Simulation summary

Compound; Symmetry; System; Method; Remark; Result; lab value
ordered Mg0.2Cd0.8Te; I-4m2, #119; electrons as charge carriers; HSE06 + spin-orbit coupling; -; "highest power factor over relaxation time (300 K) 1.4 ×10¹⁰ W/(m K² s); highest power factor over relaxation time (600 K) 3.7 ×10¹⁰ W/(m K² s); highest power factor over relaxation time (900 K) 6.5 ×10¹⁰ W/(m K² s)"; -
Sr2Ca(BO3)2; R-3m; Be on B's site; r2SCAN with HSE06 band edges; "further charges may be stable; The perfect crystal gains by a distortion that a defect or a carrier set off in another calculation, so it is probably unstable at 0 K, and these numbers are for the undistorted form"; "transition level above valence band (0/-1) 1.30 eV; transition level below conduction band (0/-1) 3.92 eV"; -
Mg2Fe2Tc2O9; P-3c1; -; DFT (r2SCAN); -; "density 5.34 g/cm³; energy above competing phases 13 meV/atom; cohesive energy 5.41 eV/atom"; -
ordered Cu2Si0.5Ge0.5Te3; Cm, #8; -; DFT-PBEsol; -; lowest optical phonon at the zone centre (negative if imaginary) 40.13 cm⁻¹; -
ordered Cs1.5Rb0.5SbF5; Amm2, #38; -; DFT (r2SCAN); -; mean distance from Cs to its 5 nearest neighbours 3.060 Å; -
Pd; Fm-3m; -; DFT (r2SCAN); -; "mean linear thermal expansion at 300 K 12.0 ppm/K; mean linear thermal expansion from 300 to 1000 K 12.3 ppm/K; fully quasi harmonic thermal expansion at 300 K 13.1 ppm/K; mean Gruneisen parameter at 300 K 2.33; thermal pressure at 300 K 6.4 MPa/K; zero point swelling 0.39 % of volume"; linear thermal expansion coefficient = 11.8 10⁻⁶/K (296 K, annealed), Grüneisen parameter = 2.18 (at normal volume (V/V0 = 1))
W2MoS5Te; Cm, #8; -; DFT (LDA); -; computed band gap 1.0 eV; -
In2AlP3; C222_1, #20; Hg substitutional on In (site 1 of 2), 1 out of 8; DFT (LDA); doubtful: it includes the strain energy of another functional's geometry; substitution energy 0.9 eV; -
ordered Si0.25Ge0.75; R3m, #160; biaxially strained by +3% in the (0001) plane, cell otherwise fixed; DFT-PBEsol; -; lowest optical phonon at the zone centre (negative if imaginary) 53.89 cm⁻¹; -
Sc4SnSe3; Cmmm, #65; -; hybrid DFT (HSE06); -; density of states within about 0.2 eV of the Fermi level 0.307 states/eV per atom; -
SrCaCu4Ge2; P-6m2; -; DFT (r2SCAN); -; "plasma frequency 4.71 eV; rms Fermi velocity 7.47 ×10⁵ m/s; resistivity times mean free path 17.6 ×10⁻¹⁶ Ω m²; lowest plasma frequency 2.56 eV; highest plasma frequency 5.48 eV; resistivity times mean free path along best axis 13.6 ×10⁻¹⁶ Ω m²"; -
ordered KAl0.5In0.5O2; P2/m, #10; lattice parameters set to K2ScInO4 values; DFT (r2SCAN); -; "lowest optical phonon at the zone centre (negative if imaginary) -88.68 cm⁻¹; mean electronic relative permittivity 3.418; long-wavelength refractive index (mean over directions) 1.849"; -
Cr23C6-type Co23B6; -; -; DFT-PBEsol; -; "electron phonon coupling lambda (carriers by spin, minority) 0.55; transport electron phonon coupling (carriers by spin, minority) 0.60"; -
TiMnCo2; P4/mmm, #123; -; DFT (r2SCAN); -; bulk modulus 169 GPa; -
scandium monosulphide; P6_3/mmc, #194; -; DFT (r2SCAN); -; "plasma energy 2.8 eV; root mean square Fermi speed 0.37 ×10⁶ m/s; states of both spins at Fermi level 0.39 per eV per atom; electron phonon coupling lambda 0.30; transport electron phonon coupling 0.34; phonon energy below which half of the transport coupling lies 22 meV"; ScS (rocksalt, Fm-3m): electron–phonon coupling constant = 0.61 (ceramic, by McMillan's formula, specific heat with McMillan formula)
C6H20CuN10; P-1; -; r2SCAN+rVV10; -; volume 8 Å³/atom; volume = 8.60 Å³/atom (296 K, diffraction)